crystal; symmetry; case; functional; remark; result; experimental value
La₄Co₂Ni; I-42d; -; DFT-r2SCAN; -; "L* (CIELAB colour) 83; CIE a* 3; yellowness (b*) 1; C*_ab 3"; -
SrNi₂Sb₄; I4/mmm; -; DFT-r2SCAN; -; "highest Γ-point phonon frequency without LO–TO splitting 228 cm-1; lowest optic-mode frequency ω_opt,min 32 cm-1; vibrational frequency of strontium moving in phase with its own copies 70 cm-1"; -
Ti₆Sn₂N(0001) slab; P-3m1; Ti₃Sn termination above N; DFT-r2SCAN; -; surface energy σ 1.7 J m⁻²; -
C₆H₆N₄O₃Pb; P-1; missing Pb atom, in equilibrium with the competing phases the host would decompose into; r2SCAN+rVV10 with HSE06 band edges; further charges may be stable; defect formation energy at the valence band maximum (q = -2) 7.40 eV; -
BaSrMgBi₂; Cmc2₁; hole transport; HSE06 + spin-orbit coupling; -; "Seebeck coefficient at room temperature and a carrier concentration of 1e+18 cm⁻³ 307 uV/K; Seebeck coefficient at room temperature and a carrier concentration of 1e+19 cm⁻³ 142 uV/K; Seebeck coefficient at room temperature and a carrier concentration of 1e+20 cm⁻³ 62 uV/K"; -
Nb₂AlMo; P4/mmm; -; mBEEF; -; "D(E) averaged from about 0.2 eV below to about 0.2 eV above E_F 0.723 states/eV per atom; average electron speed at the Fermi level 3.471 10⁵ m/s"; -
V₂I₃Br; C2/m; -; r2SCAN+U+rVV10; -; "elastic constant C44 14.4 GPa; elastic constant C55 14.8 GPa; elastic constant C66 13.0 GPa; elastic constant C15 -6.1 GPa; elastic constant C25 -3.8 GPa; elastic constant C35 -10.8 GPa"; -
6R-tantalum disulphide; -; -; rVV10; -; formation enthalpy -1.1 eV/atom; TaS2 (P63/mmc): formation enthalpy = -354 kJ/mol, or -1.223 eV/atom (powder, Kubaschewski's thermochemical tables)
SrPd₂S₄; P2₁/m; -; DFT-r2SCAN; -; "effective mass of holes at an angle of 10° to [101] 1.1 mₑ; b-axis hole effective mass 1.9 mₑ; effective mass of holes at an angle of 15° to [10−1] 3.8 mₑ"; -
stannite Cu₂CdSnTe₄; -; -; r2SCAN+rVV10; -; "shear modulus 20 GPa; Young's modulus (Y) 54 GPa"; -
Ca₂AuAs; Fm-3m; -; DFT-r2SCAN; -; highest longitudinal-optic (LO) polar mode frequency 191 cm-1; -
CrRhPt₂; I4/mmm; -; DFT-r2SCAN; -; ρ × λ (worst axis) 10.3 ×10⁻¹⁶ Ω m²; -
Sn5Si3; P-43m; -; optB86b-vdW; -; formation enthalpy 0.1 eV/atom; -
Mo2SeS3; P3m1; Mo vacancy, site 1b at 1/3 2/3 0.49, in the growth that favours it most; r2SCAN+rVV10 with HSE06 band edges; -; "defect formation energy at the valence band maximum (q = +1) 4.15 eV; defect formation energy at the valence band maximum (q = 0) 4.20 eV; defect formation energy at the valence band maximum (q = -1) 4.77 eV; defect formation energy at the valence band maximum (q = -2) 5.82 eV; defect formation energy at the valence band maximum (q = -3) 7.19 eV; defect formation energy at the valence band maximum (q = -4) 8.58 eV"; -
fcc Cu (111) on top of orthorhombic LaAsTe (101); -; -; r2SCAN+rVV10; this method failed a lab check: work of separation; work of separation 1.15 J m⁻²; -
CrSbS₄; C2/m; -; r2SCAN+rVV10; -; unsigned on-site spin magnetic moment (Cr, w/ SOC) 2.68 μ_B; -